Computed values

tetragonal MgSb2O6 in P4_2/mnm, #136
functional: hybrid DFT (HSE06)
calculated minimum vertical gap between the valence and conduction bands: 3.30 eV
calculated Eg^SOC: 3.31 eV
crystal density: 6.02 g/cm3
formation energy ΔEcp relative to the most competing phases: -141 meV/atom
lab value: optical gap = 4.3 eV (powder, optical), optical gap = 4.05 eV (the middle of three measurements from 3.86 to 4.3 eV, at an unstated temperature), density = 5.99 g/cm³ (byströmite, calculated from X-ray cell)

wurtz-stannite HgCu2SiS4
functional: DFT (r2SCAN)
G: 30 GPa
elastic modulus: 80.8 GPa

tetragonal In2CaSb in I-4m2, #119
functional: r2SCAN+rVV10
main component Vzz of the EFG tensor at Ca: -0.36 ×10²¹ V/m²
electric field gradient asymmetry η at the calcium nucleus: 0.00
abs(CQ) for Ca: 0.356 MHz
highest pure quadrupole resonance frequency of calcium: 0.076 MHz
main component Vzz of the EFG tensor at Sb: -3.66 ×10²¹ V/m²
electric field gradient asymmetry η at the antimony nucleus: 0.00

hexagonal ScKS2 in P6_3/mmc, #194
functional: r2SCAN + SOC
band gap Eg including spin-orbit coupling (r2SCAN): 2.13 eV